DFT results

r²SCAN run on MgNaF₃ (#62) finished: Eg (r2SCAN, no SOC) = 8.04 eV
r2SCAN+rVV10 run on ScSbPo3 (R3m), temperature: 300 finished: κph ∥ c (300 K, BTE, r2SCAN) = 1.09 W/m-K
HSE run on (1110)-oriented Be₄CdTe₅ surface (#119), Te-terminated, with CdBe₄Te₃ beneath, from the bulk band edges finished: CBM depth below vacuum = 2.9 eV
r²SCAN run on Ca2RhPtZn (Imm2), (011) surface, ending in half a plane of Zn over Rh finished: work function Φ = 3.6 eV
r2SCAN+U run on monoclinic FeAsO₄ finished: ΔEf = -1.5 eV atom⁻¹ [experiment: formation enthalpy = -899 kJ/mol (298.15 K, calorimetry)]
r2SCAN+U run on Mg4MnO5 (C2/m) finished: elastic constant C46 = 15.9 GPa
r²SCAN run on ZrTbB₄ (#191) finished: ΔEf = -0.9 eV atom⁻¹
HSE run on CaSnF6 (P312) finished: computed VBM–CBM gap = 8.0 eV
r²SCAN run on OsU₃Tl₂O₁₂ (#8) finished: Bader volume averaged over Tl sites = 36.2 Å³, Bader volume averaged over U sites = 14.8 Å³, Bader volume averaged over Os sites = 10.6 Å³, Bader volume averaged over O sites = 15.9 Å³
r2SCAN+rVV10 run on Si(110)/AlP(110) finished: work of separation (WoS) = 2.73 J/m^2, shortest interatomic distance across the interface = 2.29 angstrom, interfacial dipole = 0.40 eV
r2SCAN with HSE06 band edges run on CaSi2O5 (P-1), interstitial Si finished: spectral width of the emission at T = 300 K (e⁻ capture, initial q = +3) = 0.90 eV
r²SCAN run on LuYMgSnO6 (P21) finished: ΔEf = -3.1 eV atom⁻¹
r2SCAN+rVV10 run on BiF5 (C2/c) finished: ΔEf = -2.0 eV atom⁻¹
r²SCAN run on Ni7Al3 (C2/m) finished: total magnetic moment per atom = 0.0 μB per atom
r2SCAN+U run on FeBa₂O₄ (#14) finished: dNN(Fe–O) = 1.78 angstrom, dNN(Ba–O) = 2.63 angstrom
r²SCAN run on Ga₄Ag₅Mg₂ (#71) finished: real part of the dielectric function at 633 nm = -13, imaginary part of the relative permittivity at 633 nm = 24
r²SCAN run on PdMn₂Ti₃ (#123) finished: Ti 3d electron count per atom (filled states) = 2.9, barycentre of the filled part of the Ti 3d band referenced to the Fermi energy = -1.94 eV, Mn 3d electron count per atom (filled states) = 6.0, barycentre of the filled part of the Mn 3d band referenced to the Fermi energy = -1.43 eV, Pd 4d electron count per atom (filled states) = 9.2, barycentre of the filled part of the Pd 4d band referenced to the Fermi energy = -4.14 eV
r2SCAN+rVV10 run on rocksalt YbTe finished: dNN(Yb–Te) = 3.11 angstrom
r2SCAN+rVV10 with HSE06 band edges run on Tl₂SiS₃ (#2), Siᵢ (remark: further charges may be stable) finished: (4+/3+) defect level above the top of the valence band = 0.36 eV, (4+/3+) defect level below the bottom of the conduction band = 2.28 eV, (3+/2+) defect level above the top of the valence band = 0.58 eV, (3+/2+) defect level below the bottom of the conduction band = 2.06 eV, (2+/+) defect level above the top of the valence band = 1.14 eV, (2+/+) defect level below the bottom of the conduction band = 1.50 eV
HSE run on CuCNTe (#160) finished: computed VBM–CBM gap = 2.5 eV
r2SCAN+rVV10 run on CoRb₂S₂ (#72) finished: principal component of the electric field gradient at the rubidium site = -3.26 ×10²¹ V/m², ηQ(Rb) = 0.49, Rb NQCC (absolute value) = 10.5 MHz, highest Rb NQR frequency = 5.47 MHz, principal component of the electric field gradient at the cobalt site = -1.94 ×10²¹ V/m², ηQ(Co) = 0.60
r2SCAN+rVV10 run on AlBN2 (Pmm2), at 8 GPa finished: atomic volume = 9 Å^3/atom
HSE run on C12H36Cl2P4W (I-42m) finished: computed VBM–CBM gap = 2.4 eV
GGA-PBEsol run on (100)-oriented GaPt₂SrGe surface (#129), 6.5 Å film finished: surface energy = 1.0 J/m^2
r2SCAN and r2SCAN+rVV10 run on SeO₂ (#9) (remark: signs depend on the cell's orientation) finished: linear EO (Pockels) coefficient r11 = -9.47 pm/V, linear EO (Pockels) coefficient r51 = -6.91 pm/V, linear EO (Pockels) coefficient r23 = 3.96 pm/V, linear EO (Pockels) coefficient r33 = 2.56 pm/V, linear EO (Pockels) coefficient r53 = -2.35 pm/V, linear EO (Pockels) coefficient r62 = 2.18 pm/V
r²SCAN run on M-TaYO₄ finished: main Raman peak position = 820 1/cm, area % of the strongest Raman peak = 27, Raman efficiency dS/dΩ of the most intense line = 230 ×10⁻⁹ per cm per sr, differential Raman cross section per unit volume summed over all lines = 840 ×10⁻⁹ per cm per sr, average electronic dielectric constant = 4.29
r²SCAN run on Pt₃NiTi (#12) finished: atomic volume = 14 Å^3/atom
r²SCAN run on Pr2O2S (P-3m1) finished: total magnetic moment per atom = 0.8 μB per atom
r2SCAN+U run on Mn₂Ge₂O₇ (#12) (remark: elastically unstable) finished: elastic constant C46 = -58.5 GPa
G₀W₀@r2SCAN run on TlHg₆Cs₃ (#166) finished: G0W0 electron lifetime at 2 eV = 2.65 fs, electron inelastic mean free path λ at 2 eV in the G0W0 approximation = 1.2 nm, electron inelastic mean free path λ at 5 eV in the G0W0 approximation = 0.5 nm, hot-hole lifetime at 2 eV (G0W0) = 4.7 fs, inelastic scattering length of holes at 2 eV in the G0W0 approximation = 2.5 nm
r2SCAN+rVV10 run on AuO₂Cl (#15) finished: energy above the hull (EAH) = 186 meV/atom, cohesive energy per atom = 2.78 eV atom⁻¹, calculated density = 5.92 g cm⁻³, E_form (SOC) = -0.060 eV atom⁻¹
r²SCAN run on Ru₂LaBaGe₂ (#99), neutral V_Ge (site 2 of 2), 24-atom cell finished: mean radial displacement of the defect's first coordination shell (positive outward) = 0.082 angstrom, largest host-atom relaxation distance = 0.192 angstrom